hexagonal Nb₂TaLiSe₆ [P6₃22] was studied in PET-MAD, harmonic (on a structure that the potential relaxed and DFT didn't), where its first phononic band gap edge ratio from a machine-learned interatomic potential (upper/lower, 1 when there is no gap) equals 1.13, its MLIP zero-point energy E_ZPE equals 30.9 meV per atom, its vibrational entropy at 298 K by a learned potential equals 340 J/(mol K) and its harmonic heat capacity at 298 K by a learned potential equals 235 J/(mol K).

rock-salt RbF [Fm-3m] was studied in DFT (LDA), where its mean coefficient of linear thermal expansion at room temperature equals 25.01 ppm/K, its Grüneisen parameter at room temperature equals 1.502, its isobaric heat capacity at room temperature equals 49.28 J/(mol K) and its entropy at 298.15 K equals 75.82 J/(mol K). When it is measured, the linear thermal expansion coefficient is 34 10⁻⁶/K (NaCl structure, 298 K, dilatometer), the Grüneisen parameter is 1.4 (298 K, thermodynamic Grüneisen parameter), the heat capacity is 50.5 J/(mol K) (298 K) and the standard entropy is 78 J/(mol K) (298 K).